Computed values

PbPdY (P-62m) / BEEF-vdW / crystallographic density D_x: 9.43 g/cm³ / density of states at the Fermi level: 0.40 per eV per atom
Hf4N3S (P63/mmc) / DFT-r2SCAN / atomic volume: 12.9 A^3/atom
CaN8Si6 (Imm2) / r²SCAN shifted to the HSE06 gap / energy at which direct absorption first reaches 1 per micrometre: 4.89 eV / calculated absorption onset relative to the band gap: 0.45 eV / energy at which direct absorption first reaches 10 per micrometre: 5.50 eV / α at 589 nm (direct transitions only): 0.00 per μm / ideal solar cell efficiency for a 0.5 μm thick absorber with direct absorption only: 0.0 %
bcc Ar (Im-3m) / HSE06+BSE / electron–hole binding energy of the lowest direct excitonic state: 2.505 eV / energy of the first bright exciton: 7.674 eV / n(589 nm) with excitonic effects: 1.393; vs measured: Ar (Fm-3m): exciton binding = 2.06 eV (by optical transmission); Ar (solid, Fm-3m): refractive index = 1.291 (at 589 nm, 20 K)
Au3Ba2PtSb4 (P-4m2) / r²SCAN+rVV10 / barium 5p occupation number per atom: 6.0 / normalized first moment of the occupied Ba 5p projected density of states about E_F: -13.81 eV / platinum 5d occupation number per atom: 9.2 / normalized first moment of the occupied Pt 5d projected density of states about E_F: -2.98 eV / gold 5d occupation number per atom: 9.7 / normalized first moment of the occupied Au 5d projected density of states about E_F: -5.13 eV
MgMnGe2O6 (C2/c), at 300 K / r²SCAN+U / intragranular κ_lat along the a axis (grain size 100 nm): 4.5 W/(m·K) / κ_L ∥ b (within one 100 nm grain): 3.9 W/(m·K) / c-axis κ_ph within one 100 nm crystallite: 6.3 W/(m·K)
film of AgMg(110) on Mo2N(001) (anti-anatase type) / r²SCAN+rVV10 (remark: this method failed its lab check) / work of separation: 2.20 J m⁻² / W_adh (upper limit 2 × metal surface energy): 2.18 J m⁻² / wetting angle: 0 degrees
Ni6IrPt (P4/mmm) / DFT-r2SCAN (remark: metallic, and in good metals electrons carry most of the heat) / ratio of bulk modulus to shear modulus: 2.31 / longitudinal wave velocity: 5.28 km s⁻¹ / transverse sound velocity: 2.76 km s⁻¹ / average sound velocity: 3.09 km s⁻¹ / Θ_D: 405 K / minimum phonon thermal conductivity: 1.2 W/(m·K)
AgAl3Ga2Mg3 (P-62m) / r²SCAN+SOC / ΔE_f: -0.13 eV/atom
Cu2Pd (I4/mmm) / DFT-r2SCAN / plasma frequency: 6.70 eV / rms band velocity at the Fermi level: 9.10 ×10⁵ m/s / figure of merit ρ_0λ: 10.0 ×10⁻¹⁶ Ω m² / ω_p,min: 6.42 eV / largest principal plasma frequency: 7.23 eV / ρλ along the most favorable axis: 9.02 ×10⁻¹⁶ Ω m²
NaH3F4 (R-3c) / DFT-r2SCAN / hydrogen 1s occupation number per atom: 0.3 / DOS-weighted average of E − E_VBM over occupied H 1s states: -5.05 eV / fluorine 2p occupation number per atom: 5.6 / DOS-weighted average of E − E_VBM over occupied F 2p states: -1.50 eV
CaO4Zn3 (Cm), Li on the Ca site / DFT-HSE06 / E(+/0) - E_VBM: 0.82 eV / E_CBM - E(+/0): 2.20 eV / E(0/−) - E_VBM: 0.90 eV / E_CBM - E(0/−): 2.13 eV